Computed values

compound; space group; case; theory; remark; result; measured
AgSi₂Y; No. 63; -; r²SCAN; -; average volume per atom 19 Å³ per atom; -
CuSiY; No. 187; -; r²SCAN; -; average volume per atom 19 Å³ per atom; CuSiY (P63/mmc): volume 18.49 Å³/atom (diffraction)
cubic Cl₂Sr; -; -; the RPA on formation and cohesion (on r2SCAN's orbitals); -; "energy of formation from the elements within the RPA -2.85 eV atom⁻¹; RPA atomization energy per atom 4.14 eV atom⁻¹"; formation enthalpy -828 kJ/mol (standard enthalpy, from Born-Haber cycle data), cohesive energy 4.267 eV per atom
Ba₄Br₂NRh; No. 10; -; r2SCAN+rVV10; -; effective mass of electrons 0.55 m₀; -
glassy Zr–Al–O–N (24.6 at.% Zr, 15.7 at.% Al, 33.4 at.% O and 26.3 at.% N); -; -; r2SCAN+rVV10; a learned potential made the glass; "constant-volume specific heat (harmonic approximation, 500 K) 0.609 J/(g K); constant-volume specific heat (harmonic approximation, 600 K) 0.633 J/(g K)"; -
In₂Pt₉Ta; No. 123; -; r²SCAN; -; "abs(CQ) for In 27.5 MHz; highest nuclear quadrupole resonance frequency of indium 4.58 MHz"; -
AlK₂O₆Ta; No. 139; -; PBEsol; -; density of states within about 0.4 eV of the Fermi energy 0.684 states/eV per atom; -
AgAlGeO₄; No. 82; at 300 K; r²SCAN; -; "κL along a 3.1 W/m·K; lattice thermal conductivity along [010] 3.1 W/m·K; lattice thermal conductivity along the c axis 2.7 W/m·K"; -